First-principles data

Crystal & Symmetry & Case & Theory & Result & measured \\
\hline
Mg$_5$AgIn$_4$ & P4/mmm & (001) face, In termination above Mg, In, Mg, In, Mg and Ag & r2SCAN meta-GGA & E$_{vac}$ − E$_F$ 4.3 eV & - \\
cubic ZrO$_2$ & Fm-3m & - & revPBE+D3 & ΔH$_f$ -3.3 eV atom⁻¹ & ZrO2 (P21/c): formation enthalpy = -1097 kJ/mol (298 K, NIST-JANAF thermochemical tables) \\
α-quartz SiO2 & P3221 & Ge on Si's site next to interstitial O & PBE0 & pair binding energy (positive = bound) for $\mathrm{Ge_{Si}}^{0}$ + $\mathrm{O_{i}}^{0}$ → ($\mathrm{Ge_{Si}}$–$\mathrm{O_{i}}$)$^{0}$ 0.06 eV & - \\
GeAs$_2$S$_2$Te$_2$ & R3m & - & vdW-DF3-opt1 & lowest zone-centre optic mode frequency (negative when imaginary) 24.44 cm⁻¹ & - \\